First-principles data

According to HSE06, as a correction to r2SCAN+rVV10, a (0 1 0)-oriented surface of triclinic HgF2·H2O (P-1, no. 2) has a surface ionization energy (HSE06) of 8.97 eV and an EA (HSE06, most stable surface) of 5.35 eV.
According to r2SCAN+rVV10, RbAgHfTeSeS (P21/m) has an electric field gradient (EFG) V_zz at hafnium nuclei of 8.98 ×10²¹ V/m², a hafnium electric field gradient (EFG) asymmetry parameter of 0.97, a Hf quadrupolar coupling constant C_Q (absolute value) of 731 MHz, a highest NQR transition frequency for Hf of 141 MHz, an electric field gradient (EFG) V_zz at tellurium nuclei of 22.3 ×10²¹ V/m² and a tellurium electric field gradient (EFG) asymmetry parameter of 0.09.
At the r2SCAN level, La4YIn (P21/m) shows an enthalpy of formation of -0.21 eV atom⁻¹.
According to r2SCAN, orthorhombic Ga5Pd3Sr2 (Ibam, no. 72) has an interband ε_2 at 3 eV of 6.9 and an interband ε_2 at 5 eV of 5.8.
According to r2SCAN, SrMg3Pd2 (P6/mmm) has an enthalpy of formation of -0.53 eV atom⁻¹.
At the r2SCAN level, tetragonal dititanium carbide (I4_1/amd, no. 141) shows a V/N of 13.3 Å³/atom.
According to r2SCAN, monoclinic MoWTi2C3 (Cm, no. 8) has an enthalpy of formation of -0.60 eV atom⁻¹.
According to r2SCAN+rVV10 shifted to the HSE06 gap, orthorhombic SnSrBaSe4 (Ama2, no. 40) has a refractive index n_a at 589 nm of 2.55, a refractive index along the b axis at 589 nm of 2.50 and a refractive index at 589 nm for light polarized along c of 2.60.
According to r2SCAN+rVV10, Ba3MgUS6 (R-3c) has a spontaneous magnetization of 0.081 T.
According to r2SCAN, hexagonal PtPd3LaB (P6/mmm, no. 191) has an interband ε_2 at 3 eV of 15 and an interband ε_2 at 5 eV of 7.7.
At the r2SCAN level, the (001) surface of AgAuF4 (I4/mcm) (ending in half a plane of Ag over 2 F) shows a scalar surface stress ½ Tr f (positive if tensile) of -0.6 N/m.
At the r2SCAN+SOC level, rhombohedral Ag3TeI (R3, no. 146) shows a valence-band spin splitting of 240 meV, a conduction-band spin splitting of 47 meV and a coefficient α of the linear-in-k spin splitting in the conduction band of 0.67 eV Å.
In experiments on MoNiP (P-62m), the volume is 12.24 Å³/atom (diffraction). At the r2SCAN level, MoNiP (P4/nmm) shows a V/N of 12.3 Å³/atom.
At the PET-OMat-S (machine-learned potential) level, rhombohedral Al7P6Sb (R3m, no. 160) shows a V/N of 22.0 Å³/atom.
At the r2SCAN level, tetragonal Cr4BiAgO14 (I4, no. 79) (remark: signs depend on the cell's orientation) shows a purely electronic Pockels coefficient r51 of 0.41 pm/V, a purely electronic Pockels coefficient r41 of 0.00 pm/V, a purely electronic Pockels coefficient r33 of 2.25 pm/V and a purely electronic Pockels coefficient r13 of 0.34 pm/V.
According to r2SCAN, monoclinic Pt3PdTa (C2/c, no. 15) has a calculated bandgap of 0.00 eV.
Experiment gives InPO4 (Cmcm) a density of 4.9 g/cm³. At the r2SCAN level, InPO4 (I-4) shows an energy above hull (E_hull) of 122 meV/atom, a cohesion energy of 4.99 eV atom⁻¹ and a D_calc of 3.35 g/cm3.
Experimentally, C10H14O4Pt (P-1) has a volume of 9.54 Å³/atom (200 K, diffraction). At the rVV10 level, triclinic C10H14O4Pt (P-1, no. 2) shows a V/N of 9.2 Å³/atom.
According to r2SCAN, La2NiRhGe4 (Amm2) has a minimum Ni–Ge interatomic distance of 2.34 Å, a minimum Rh–Ge interatomic distance of 2.43 Å and a minimum La–Ge interatomic distance of 3.17 Å.
At the r2SCAN+rVV10 level, triclinic C12H12FNO3 (P-1, no. 2) shows an elastic modulus c45 of 1.5 GPa, an elastic modulus c46 of 0.3 GPa and an elastic modulus c56 of 6.1 GPa.
According to r2SCAN+rVV10, orthorhombic MnBa2S3 (Pnma, no. 62) (calculated at 600 K) has a lattice thermal conductivity of 1.3 W/m·K, a phonon thermal conductivity of the isotopically pure crystal of 1.3 W/m·K, a κ_ph with boundary scattering for 100 nm grains of 1.0 W/m·K, a thermal diffusivity due to phonons of 0.83 mm²/s, a heat capacity at constant volume (C_v) of 1.52 MJ/(m³ K) and a heat-capacity-weighted anharmonic linewidth (% of frequency) of 3.6.
According to r2SCAN, a (10-10)-oriented surface of rhombohedral Cu2NiPd (R-3m, no. 166) (film thickness 6.0 Å) has an electronic DOS in a window of about ±0.2 eV centered on the Fermi energy of 0.745 states/eV per atom, a spin polarization P close to the Fermi level of -41.06 % and a largest single-site spin moment (m_max) of 0.869 μ_B.
At the PBEsol level, triclinic AlGaCdSe3Te (P1, no. 1) shows a minimum optical phonon frequency ω_min at the Γ point (imaginary modes negative) of 56.74 cm^-1, a mean high-frequency relative permittivity of 7.651 and a zero-frequency electronic refractive index (directional average) of 2.766.
According to LDA, orthorhombic La4PTe3 (Cmmm, no. 65) has an electronic DOS in a window of about ±0.2 eV centered on the Fermi energy of 0.521 states/eV per atom.